## Cu$_{6}$IrO$_{8}$Cl in No. 225
DFT (r2SCAN) results
V/N: 11.6 Å³/atom

## Sn$_{2}$Si$_{3}$CGe$_{4}$ in No. 44, +1% (001) biaxial strain
SCAN results
electronic density of states near the Fermi level (within about 0.2 eV): 0.097 states/eV per atom

## D022 NbAl$_{3}$, under uniaxial strain of +2% in the [110] direction, other dimensions fixed
PET-MAD-S 1.6 (machine-learned potential) results
E(ε) − E(0): 5.510 meV per atom
longitudinal stress in uniaxial tension (+) or compression (−): 5.432 GPa

## WBr2F in Cmcm
r2SCAN+U+rVV10 results
mass density: 5.89 g/cm³
signed distance to the hull of all other phases (positive above): 69 meV per atom

## D022 TaAl$_{3}$ in No. 139
PET-OMAD-S (machine-learned potential) results
C$_{44}$: 87.24 GPa
Poisson's ratio ν$_{H}$ in the Hill approximation: 0.224
isotropic aggregate V$_{P}$: 5.777 km/s
transverse sound velocity v$_{t}$ of the polycrystalline aggregate: 3.444 km/s
elastic Debye temperature θ$_{D}$: 454.4 K

## CsCl-type HfRu(110) slab, 6.8 Å slab
DFT (PBEsol) results
surface energy per unit area: 2.60 J/m2

## rubidium tin bromide (Rb$_{3}$Sn$_{2}$Br$_{9}$) in No. 156
r2SCAN+rVV10 results
V/N: 34.6 Å³/atom

## ZnHf(BO$_{3}$)$_{2}$ in No. 148
DFT (r2SCAN) results
V/N: 9.8 Å³/atom

## PbSnO2 in P4/nmm, sheet, 1 layer
DFT-LDA results
cleavage energy: 0.41 J/m2

## C15 ZrV$_{2}$
PET-OMAD-S (machine-learned potential) results
V/N: 15.9 Å³/atom
experiment: volume = 17.23 Å³/atom (diffraction)

## actinium cobalt gallium oxide (Ac$_{2}$CoGaO$_{6}$) in No. 225, temperature: 300
Boltzmann equation in r2SCAN+U results
average lattice thermal conductivity at 300 K (r2SCAN): 4.37 W/m-K

## VFeSi in Pnma
DFT (r2SCAN) results
mass density: 6.03 g/cm³
signed distance to the hull of all other phases (positive above): 14 meV per atom
cohesive energy (E$_{coh}$): 5.09 eV per atom
D(E$_{F}$): 0.52 per eV per atom

## lutetium nickel silicide (LuNiSi) in No. 62
DFT (r2SCAN) results
magnetization M: 0.00 μB per atom

## lithium nickel germanide (Li$_{2}$NiGe$_{2}$) in No. 141
DFT (r2SCAN) results
E$_{form}$: -0.32 eV per atom

## L12 ZrRh3 in Pm-3m
DFT (r2SCAN) results
V/N: 15.2 Å³/atom
experiment: volume = 14.68 Å³/atom (diffraction)

## molybdenum ruthenium silicide (MoRuSi) in No. 62
DFT (r2SCAN) results
mass density: 8.94 g/cm³
cohesive energy (E$_{coh}$): 5.93 eV per atom
D(E$_{F}$): 0.50 per eV per atom

## SbB$_{3}$N$_{4}$ in No. 215
DFT (PBE) results
V/N: 8.5 Å³/atom

## Rb2AgPdI5 in P4/mmm
r2SCAN+rVV10 results
V/N: 39.7 Å³/atom

## WC-type ZrTe
DFT (PBEsol) results
modulus of rigidity (Hill average): 62.97 GPa
Hill Young's modulus E$_{H}$: 157.5 GPa
C$_{11}$: 144.6 GPa
C$_{12}$: 62.98 GPa
C$_{13}$: 89.20 GPa
C$_{33}$: 205.8 GPa

## half-Heusler YNiSb, at 4.5 gigapascals
B3LYP results
calculated band-gap energy: 0.98 eV

## SrHF in P-62m
DFT (r2SCAN) results
r2SCAN product of volumetric thermal expansion coefficient and isothermal bulk modulus at 300 K: 3.12 MPa/K

## K3Mn2Pd2F12 in P1
r2SCAN+U results
remark: the magnetic order is undecided
magnetization M: 0.47 μB per atom

## tin selenide (SnSe) in No. 63, under uniaxial strain of -1.5% in the [100] direction, other dimensions fixed
rVV10 results
E(ε) − E(0): 1.620 meV per atom
longitudinal stress in uniaxial tension (+) or compression (−): -1.238 GPa

## Ba2CuRhN2 in Pmmm
DFT (PBEsol) results
electrical resistivity of a square nanowire 8 nm wide at 300 K: 8.0 μΩ·cm